{"compound": "InAs (indium arsenide)", "system": "(100) facet", "method": "DFT-PBE", "γ_surf [J/m2]": 0.59, "experiment": "InAs (F-43m): surface energy = 0.43 J/m² (single crystal, (110) face, indentation)"}
{"compound": "MgIn2Se4 (magnesium indium selenide)", "space_group": "P2_1/m, #11", "method": "DFT-r2SCAN", "ΔEf [eV/atom]": -0.91}
{"compound": "PbI2 (lead iodide)", "system": "nanosheet, two layers, turned 180°, I over I", "method": "HSE03", "VBM depth below vacuum [eV]": 6.63}
{"compound": "ZnAl2SiP4", "space_group": "I-42m, #121", "method": "r2SCAN+rVV10", "ΔEf [eV/atom]": -0.56}
{"compound": "(010) GeSi2N4 surface", "space_group": "P2_1/m, #11", "system": "7.4 Å film", "method": "WC", "VBM depth below vacuum [eV]": 5.71}
{"compound": "SnGe3Si8", "space_group": "P1", "method": "DFT-r2SCAN", "directional harmonic mean hole mass ⟨1/mh*⟩⁻¹ [mₑ]": 0.177}
{"compound": "NaYbS2 (sodium ytterbium sulfide)", "space_group": "R-3m, #166", "system": "on the lattice of NaYbSe2", "method": "DFT-PBE", "total (electronic + ionic) dielectric constant": 20.8}
{"compound": "CaLuPt intermetallic", "space_group": "Cmcm, #63", "system": "(010) facet", "method": "r2SCAN+rVV10", "γ_surf [J/m2]": 0.57}
{"compound": "Ca4LaO(BO3)3", "space_group": "Cm, #8", "method": "DFT-r2SCAN", "r2SCAN-calculated ε_inf": 3.05}
{"compound": "Li4BaTe3 (lithium barium telluride)", "space_group": "P4/mmm, #123", "method": "DFT-r2SCAN", "ρ [g/cm³]": 4.27, "ΔE vs. competing phases [meV per atom]": 31, "cohesive energy per atom [eV/atom]": 3.29}
{"compound": "YHg3 intermetallic", "space_group": "P6_3/mmc, #194", "method": "r2SCAN, for the best-conducting or the mean polarisation", "lowest plasmon excitation energy (polarization-averaged or polarized along the best-conducting direction) [eV]": 11.14}
{"compound": "Ga4PN3", "space_group": "P-43m, #215", "system": "on the lattice of Al4PN3", "method": "DFT-PBEsol", "calculated Eg [eV]": 0.00}
{"compound": "body-centered tetragonal In", "system": "+0.5% biaxial strain in the (110) plane", "method": "DFT-r2SCAN", "intrinsic resistivity at 300 K [μΩ cm]": 10.3, "experiment": "unstrained In (I4/mmm): resistivity = 8.33 μΩ cm (273 K)"}
{"compound": "Mg2RuH4", "space_group": "Cmcm", "method": "DD-r2SCANH with spin-orbit coupling", "difference between the lowest direct and fundamental band gaps (E_dir − Eg) in DD-r2SCANH [eV]": 1.32}
{"compound": "Hf2Tl2S (hafnium thallium sulfide)", "space_group": "P-3m1, #164", "method": "DFT-r2SCAN", "net magnetic moment μ [μB per atom]": 0.00}
{"compound": "Li3TaO4 (lithium tantalum oxide)", "space_group": "P2/c, #13", "method": "DFT-r2SCAN", "electron self-trapping energy [eV]": 0.92, "electron polaron level below the CBM [eV]": 2.42, "Ta-centered electron polaron level depth [eV]": 2.42}
{"compound": "Fe3SbAs2O12", "space_group": "I4_1md, #109", "method": "a study of an altermagnet's splitting in HSE06 (with r2SCAN+U's k-mesh correction)", "remark": "from a coarse k-mesh", "HSE06 mean altermagnetic band splitting [eV]": 0.152}
{"compound": "Fe2F5 (iron fluoride)", "space_group": "C2, #5", "system": "transition: Curie", "method": "r2SCAN+U fit to orders, mean field", "mean-field estimate of the Curie point from Jij fitted to spin-configuration energies [K]": 159}
{"compound": "MnAlBO4", "space_group": "Pnma, #62", "method": "r2SCAN+U", "calculated smallest direct band-gap energy Eg,dir [eV]": 4.22}
{"compound": "Cu2TiF6", "space_group": "P-31m", "method": "r2SCAN+U", "net magnetic moment μ [μB per atom]": 0.00}
{"compound": "B2 RuGa", "space_group": "Pm-3m", "system": "on the lattice of RuAl", "method": "DFT-PBEsol", "bulk modulus B [GPa]": 245}
{"compound": "BeTe", "space_group": "F-43m", "system": "at 2 GPa", "method": "PET-OMAD-S (machine-learned potential)", "G_VRH [GPa]": 39.75, "VRH-averaged elastic modulus E [GPa]": 99.43, "elastic constant C11 [GPa]": 103.2, "elastic constant C12 [GPa]": 48.08, "elastic constant C44 [GPa]": 50.79, "Poisson's ratio (Hill)": 0.251, "experiment": "BeTe (F-43m): C11 = 89 GPa (film, Raman frequencies of folded acoustic phonons)"}
{"compound": "LiYO2 (lithium yttrium oxide)", "space_group": "P-4n2, #118", "method": "DFT-r2SCAN", "ΔEf [eV/atom]": -3.08}
{"compound": "RbNaO (rubidium sodium oxide)", "space_group": "P4/nmm, #129", "method": "DFT-HSE06", "calculated Eg [eV]": 3.68}
{"compound": "TiPdGe", "space_group": "F-43m", "method": "WC", "directional harmonic mean hole mass ⟨1/mh*⟩⁻¹ [mₑ]": 0.834}
{"compound": "Cs6OSe2", "space_group": "Fm-3m, #225", "method": "r2SCAN+rVV10", "volume [Å³/atom]": 37.0}
{"compound": "Li5AgAs2 (lithium silver arsenide)", "space_group": "Pm, #6", "method": "DFT-HSE06", "ΔEf [eV/atom]": -0.66}
{"compound": "SiB2O5", "space_group": "R32", "method": "DFT-HSE06", "calculated Eg [eV]": 7.78}
{"compound": "OsZn2H6 (osmium zinc hydride)", "space_group": "P2_1/c, #14", "system": "point defect H_i", "method": "the study of a defect (r2SCAN, against HSE06's band edges)", "defect formation energy at mid-gap under the most favorable growth conditions [eV]": 0.31}
{"compound": "Mg2C (magnesium carbide)", "space_group": "Fm-3m, #225", "method": "DFT-PBEsol", "calculated Eg [eV]": 0.69}
{"compound": "YIrP", "space_group": "I41md", "method": "DFT-r2SCAN", "ρ [g/cm³]": 9.26, "density of states at the Fermi level [per eV per atom]": 0.45}
{"compound": "2H-SnS2", "space_group": "P-3m1", "system": "+1% uniaxial strain along [1-100]", "method": "DFT-HSE06", "calculated lowest direct band-gap energy E_dir [eV]": 2.352, "experiment": "unstrained SnS2 (CdI2 type, P-3m1): smallest direct gap = 2.88 eV (single crystal, forbidden direct transitions, optical absorption)"}